Simulation summary

PBEsol+DMFT run on ThCr2Si2-type Pd2BaAs2 finished: γ = 4.855 mJ/(mol K²) [experimental value: Sommerfeld coefficient 6.1 mJ/(mol K²) (by heat capacity, on single crystals)]
r²SCAN+rVV10 run on scandium(III) telluride (Sc2Te3) (P-31c) finished: molar heat capacity at constant volume at 50 K = 50.0 J/(mol K), molar heat capacity at constant volume at 100 K = 90.5 J/(mol K), molar heat capacity at constant volume at 200 K = 114.0 J/(mol K), molar heat capacity at constant volume at 298 K = 119.5 J/(mol K), molar heat capacity at constant volume at 600 K = 123.5 J/(mol K), molar heat capacity at constant volume at 1000 K = 124.0 J/(mol K)
r²SCAN+rVV10 run on a-Ge21Si6Sb28Te45 (at.%) (remark: a learned potential made the glass) finished: vibrational entropy at 300 K = 5.51 k_B per atom, ZPVE = 21.7 meV per atom
DFT (r2SCAN) run on Ca2PtZn7 (P-4m2) finished: energy above the convex hull = 63 meV per atom, E_coh = 2.38 eV per atom, DOS(E_F) = 0.42 per eV per atom, band value of the electronic specific heat coefficient = 9.9 mJ/(mol K²), mass density = 6.65 g/cm³, energy of formation including the spin-orbit interaction = -0.361 eV per atom
PBEsol+DMFT run on TiTa2SiC4 (P3m1), -2% isotropic strain within the (10-10) plane finished: γ = 9.904 mJ/(mol K²)
r²SCAN, quasi-harmonic to first order, at constant pressure, with the electrons' part, if any run on yttrium ruthenium boride YRu3B2 (P6/mmm) finished: constant-pressure heat capacity C_p at 300 K computed with the r2SCAN functional = 132.0 J/(mol K)
r²SCAN, harmonic run on chromium sulfide Cr3S4 (I41/amd) finished: upper bound over lower bound of the lowest forbidden phonon frequency range (DFT-r2SCAN, 1 if there is none) = 1, zero-point energy E_ZP from r2SCAN phonons = 45.3 meV per atom, S_vib(298 K, r2SCAN) = 173.6 J/(mol K)
r²SCAN+DMFT at 600 K with a fixed double counting run on Hf2ZrNi4Si4 (Immm) finished: proportion of states on the magnetic ions at the poorer edge of the DMFT band gap, defined as 0 if the gap is absent or set by a broad band = 0.00 %, electronic heat capacity coefficient by DMFT = 4.15 mJ/(mol K²)
DFT (r2SCAN) run on Ta-Nb-Pd compound TaNb14Pd (Cmmm) finished: energy above the convex hull = 21 meV per atom, E_coh = 6.42 eV per atom, DOS(E_F) = 1.07 per eV per atom, band value of the electronic specific heat coefficient = 40.3 mJ/(mol K²), mass density = 9.28 g/cm³, energy of formation including the spin-orbit interaction = -0.041 eV per atom
r²SCAN+rVV10 run on indium titanium telluride InTi3Te6 (P21/m) finished: energy above the convex hull = 88 meV per atom, E_coh = 3.93 eV per atom, DOS(E_F) = 0.39 per eV per atom, band value of the electronic specific heat coefficient = 9.3 mJ/(mol K²), mass density = 6.25 g/cm³, energy of formation including the spin-orbit interaction = -0.682 eV per atom
PBEsol+DMFT run on vanadium digermanide (VGe2) (P6222), -1% isotropic strain within the (0001) plane finished: γ = 8.214 mJ/(mol K²)
DFT (r2SCAN) run on titanium palladium antimonide Ti2Pd3Sb (C2/m) finished: energy above the convex hull = 112 meV per atom, E_coh = 4.57 eV per atom, DOS(E_F) = 0.76 per eV per atom, band value of the electronic specific heat coefficient = 10.68 mJ/(mol K²), mass density = 9.09 g/cm³, energy of formation including the spin-orbit interaction = -0.531 eV per atom
DFT (PBEsol) run on perovskite AlTi3C finished: lowest optical phonon frequency at Γ (imaginary shown as negative) = 226.3 cm⁻¹, average linear thermal expansion coefficient at 300 K = 6.143 ppm/°C, macroscopic Grüneisen parameter at 300 K = 1.243, C_p at 300 K = 103.90 J/(mol K), absolute entropy at 298.15 K = 107.90 J/(mol K)
DFT (r2SCAN) run on barium copper bismuth antimonide Ba2Cu4BiSb3 (P-4m2) finished: energy above the convex hull = 17 meV per atom, E_coh = 3.47 eV per atom, DOS(E_F) = 0.32 per eV per atom, band value of the electronic specific heat coefficient = 7.5 mJ/(mol K²), mass density = 7.60 g/cm³, energy of formation including the spin-orbit interaction = -0.509 eV per atom
r²SCAN, harmonic run on zinc metasilicate (ZnSiO3) (R3c) finished: upper bound over lower bound of the lowest forbidden phonon frequency range (DFT-r2SCAN, 1 if there is none) = 1.03, zero-point energy E_ZP from r2SCAN phonons = 83.4 meV per atom, S_vib(298 K, r2SCAN) = 71.5 J/(mol K) [experimental value: ZnSiO3 (phase not stated): standard entropy 85.8 J/(mol K) (298 K)]
DFT (r2SCAN) run on copper cobalt iridium sulfide CuCoIrS4 (Imma) finished: energy above the convex hull = 6 meV per atom, E_coh = 4.44 eV per atom, DOS(E_F) = 0.64 per eV per atom, band value of the electronic specific heat coefficient = 10.57 mJ/(mol K²), mass density = 6.54 g/cm³, energy of formation including the spin-orbit interaction = -0.502 eV per atom
PBEsol+DMFT run on PtCoGeSi (Pmc21) finished: γ = 2.640 mJ/(mol K²)
DFT (r2SCAN) run on Ir-Pt compound Ir5Pt (Cmmm) finished: energy above the convex hull = 46 meV per atom, E_coh = 6.84 eV per atom, DOS(E_F) = 1.03 per eV per atom, band value of the electronic specific heat coefficient = 14.58 mJ/(mol K²), mass density = 22.24 g/cm³, energy of formation including the spin-orbit interaction = 0.051 eV per atom
DFT (r2SCAN) run on calcium nickel arsenide CaNiAs2 (P4/nmm) finished: energy above the convex hull = 48 meV per atom, E_coh = 3.87 eV per atom, DOS(E_F) = 0.52 per eV per atom, band value of the electronic specific heat coefficient = 4.88 mJ/(mol K²), mass density = 5.39 g/cm³
DFT (r2SCAN) run on Mg-Pd-Pt compound Mg4Pd7Pt (P-1) finished: energy above the convex hull = 63 meV per atom, E_coh = 3.98 eV per atom, DOS(E_F) = 0.41 per eV per atom, band value of the electronic specific heat coefficient = 11.6 mJ/(mol K²), mass density = 9.26 g/cm³, energy of formation including the spin-orbit interaction = -0.532 eV per atom
DFT (r2SCAN) run on TiTaRhIr (I-4m2) finished: energy above the convex hull = 69 meV per atom, E_coh = 7.01 eV per atom, DOS(E_F) = 0.80 per eV per atom, band value of the electronic specific heat coefficient = 7.56 mJ/(mol K²), mass density = 14.19 g/cm³, energy of formation including the spin-orbit interaction = -0.709 eV per atom
DFT (r2SCAN) run on lithium yttrium hafnium sulfide Li3Y3HfS8 (R-3m) finished: molar heat capacity at constant volume at 50 K = 72 J/(mol K), molar heat capacity at constant volume at 100 K = 198 J/(mol K), molar heat capacity at constant volume at 200 K = 310 J/(mol K), molar heat capacity at constant volume at 298 K = 344 J/(mol K), molar heat capacity at constant volume at 600 K = 366 J/(mol K), molar heat capacity at constant volume at 1000 K = 370 J/(mol K)
DFT (r2SCAN) run on PtP2O6 (Pmna) finished: S_vib(50 K) = 14.4 J/(mol K), S_vib(100 K) = 39.6 J/(mol K), S_vib(200 K) = 93.6 J/(mol K), S_vib(298 K) = 142.2 J/(mol K), S_vib(600 K) = 258.3 J/(mol K), S_vib(1000 K) = 360.9 J/(mol K)
DFT (r2SCAN) run on palladium indium phosphide Pd7InP2 (I4/mmm) finished: energy above the convex hull = 22 meV per atom, E_coh = 4.34 eV per atom, DOS(E_F) = 0.40 per eV per atom, band value of the electronic specific heat coefficient = 9.4 mJ/(mol K²), mass density = 9.89 g/cm³
DFT (r2SCAN) run on Ba-Ag-Zn-Ga compound Ba2AgZn3Ga4 (P-4m2) finished: energy above the convex hull = 50 meV per atom, E_coh = 2.62 eV per atom, DOS(E_F) = 0.50 per eV per atom, band value of the electronic specific heat coefficient = 11.7 mJ/(mol K²), mass density = 6.37 g/cm³
DFT (r2SCAN) run on Ba3Ag2In (P4/mmm) finished: energy above the convex hull = 39 meV per atom, E_coh = 2.71 eV per atom, DOS(E_F) = 0.72 per eV per atom, band value of the electronic specific heat coefficient = 10.26 mJ/(mol K²), mass density = 5.79 g/cm³
DFT (r2SCAN) run on ordered ZrPdAgIn0.5Al0.5 (P-4m2) finished: energy above the convex hull = 58 meV per atom, E_coh = 4.41 eV per atom, DOS(E_F) = 0.37 per eV per atom, band value of the electronic specific heat coefficient = 3.48 mJ/(mol K²), mass density = 8.76 g/cm³
DFT (r2SCAN) run on vanadium palladium boride VPdB (Cmcm) finished: energy above the convex hull = 74 meV per atom, E_coh = 5.55 eV per atom, DOS(E_F) = 0.66 per eV per atom, band value of the electronic specific heat coefficient = 4.71 mJ/(mol K²), mass density = 8.43 g/cm³
DFT (r2SCAN) run on barium mercury fluoride Ba2HgF8 (Immm) finished: energy above the convex hull = 7 meV per atom, E_coh = 3.82 eV per atom, DOS(E_F) = 0.56 per eV per atom, band value of the electronic specific heat coefficient = 14.5 mJ/(mol K²), mass density = 6.22 g/cm³, energy of formation including the spin-orbit interaction = -2.777 eV per atom
r²SCAN+rVV10 run on cesium indium sulfide CsIn7S9 (Pmmn) finished: S_vib(50 K) = 100 J/(mol K), S_vib(100 K) = 236 J/(mol K), S_vib(200 K) = 454 J/(mol K), S_vib(298 K) = 605 J/(mol K), S_vib(600 K) = 889 J/(mol K), S_vib(1000 K) = 1103 J/(mol K)
DFT (PBEsol) run on hexagonal potassium bismuthide (K3Bi) (P63/mmc) finished: lowest optical phonon frequency at Γ (imaginary shown as negative) = 27.02 cm⁻¹, average linear thermal expansion coefficient at 300 K = 30.41 ppm/°C, α_⊥c(300 K) = 32.40 ppm/°C, linear thermal expansion coefficient parallel to the c axis at 300 K = 26.44 ppm/°C, macroscopic Grüneisen parameter at 300 K = 1.153, C_p at 300 K = 101.56 J/(mol K)
r²SCAN+rVV10 run on chalcopyrite lithium indium diselenide (LiInSe2) finished: molar heat capacity at constant volume at 50 K = 33.6 J/(mol K), molar heat capacity at constant volume at 100 K = 59.6 J/(mol K), molar heat capacity at constant volume at 200 K = 84.0 J/(mol K), molar heat capacity at constant volume at 298 K = 91.6 J/(mol K), molar heat capacity at constant volume at 600 K = 97.6 J/(mol K), molar heat capacity at constant volume at 1000 K = 98.8 J/(mol K) [experimental value: LiInSe2 (Pna21): heat capacity 95.08 J/(mol K) (295 K, calorimetry)]